DFT results

1. hcp platinum: DFT (r2SCAN) plasma frequency 8.27 eV, rms Fermi velocity 5.20 ×10⁵ m/s, resistivity times mean free path 4.26 ×10⁻¹⁶ Ω m², lowest plasma frequency 7.25 eV, highest plasma frequency 8.74 eV, resistivity times mean free path along best axis 3.79 ×10⁻¹⁶ Ω m²; vs expt.: Pt (Fm-3m): plasma energy = 5.15 eV (Drude fit by eye to infrared optical constants)
2. CaGaPRu2 (I4mm, no. 107): DFT (r2SCAN) plasma frequency 2.50 eV, rms Fermi velocity 3.52 ×10⁵ m/s, resistivity times mean free path 29.0 ×10⁻¹⁶ Ω m², lowest plasma frequency 1.41 eV, highest plasma frequency 2.90 eV, resistivity times mean free path along best axis 22.1 ×10⁻¹⁶ Ω m²
3. Au2LaSr (Fm-3m, no. 225): DFT (r2SCAN) plasma frequency 4.86 eV, rms Fermi velocity 5.68 ×10⁵ m/s, resistivity times mean free path 12.4 ×10⁻¹⁶ Ω m²
4. ErFe2Ge2 (I4/mmm, no. 139): DFT (r2SCAN) plasma frequency 3.96 eV, rms Fermi velocity 5.72 ×10⁵ m/s, resistivity times mean free path 19.9 ×10⁻¹⁶ Ω m², lowest plasma frequency 3.74 eV, highest plasma frequency 4.38 eV, resistivity times mean free path along best axis 18.7 ×10⁻¹⁶ Ω m²
5. Ba4In13Pt9 (P-6m2, no. 187): DFT (r2SCAN) plasma frequency 3.35 eV, rms Fermi velocity 4.78 ×10⁵ m/s, resistivity times mean free path 22.4 ×10⁻¹⁶ Ω m², lowest plasma frequency 1.93 eV, highest plasma frequency 5.12 eV, resistivity times mean free path along best axis 10.0 ×10⁻¹⁶ Ω m²
6. AuSi3Y (P2/m, no. 10): DFT (r2SCAN) plasma frequency 3.66 eV, rms Fermi velocity 6.31 ×10⁵ m/s, resistivity times mean free path 24.9 ×10⁻¹⁶ Ω m², lowest plasma frequency 2.18 eV, highest plasma frequency 4.35 eV, resistivity times mean free path along best axis 17.0 ×10⁻¹⁶ Ω m²
7. Ba2CuF2Te2 (P-4m2, no. 115): r2SCAN+rVV10 plasma frequency 2.12 eV, rms Fermi velocity 2.84 ×10⁵ m/s, resistivity times mean free path 32.7 ×10⁻¹⁶ Ω m², lowest plasma frequency 0.44 eV, highest plasma frequency 2.58 eV, resistivity times mean free path along best axis 22.3 ×10⁻¹⁶ Ω m²
8. IrLa2Pt (P-3m1, no. 164): DFT (r2SCAN) plasma frequency 4.53 eV, rms Fermi velocity 5.89 ×10⁵ m/s, resistivity times mean free path 14.9 ×10⁻¹⁶ Ω m², lowest plasma frequency 3.75 eV, highest plasma frequency 5.79 eV, resistivity times mean free path along best axis 9.52 ×10⁻¹⁶ Ω m²
9. CaGa2Pd2Y (P-3m1, no. 164): DFT (r2SCAN) plasma frequency 5.41 eV, rms Fermi velocity 6.46 ×10⁵ m/s, resistivity times mean free path 11.4 ×10⁻¹⁶ Ω m², lowest plasma frequency 4.04 eV, highest plasma frequency 5.98 eV, resistivity times mean free path along best axis 9.76 ×10⁻¹⁶ Ω m²
10. Ni2PtY2 (Immm, no. 71): DFT (r2SCAN) plasma frequency 3.51 eV, rms Fermi velocity 3.00 ×10⁵ m/s, resistivity times mean free path 13.1 ×10⁻¹⁶ Ω m², lowest plasma frequency 3.08 eV, highest plasma frequency 3.80 eV, resistivity times mean free path along best axis 11.2 ×10⁻¹⁶ Ω m²
11. Au2Zn9Zr3 (Immm, no. 71): DFT (r2SCAN) plasma frequency 3.28 eV, rms Fermi velocity 4.06 ×10⁵ m/s, resistivity times mean free path 20.5 ×10⁻¹⁶ Ω m², lowest plasma frequency 2.79 eV, highest plasma frequency 3.87 eV, resistivity times mean free path along best axis 15.8 ×10⁻¹⁶ Ω m²
12. Zr6InC (R-3): DFT (r2SCAN) plasma frequency 2.05 eV, rms Fermi velocity 2.46 ×10⁵ m/s, resistivity times mean free path 30.9 ×10⁻¹⁶ Ω m², lowest plasma frequency 2.01 eV, highest plasma frequency 2.14 eV, resistivity times mean free path along best axis 28.9 ×10⁻¹⁶ Ω m²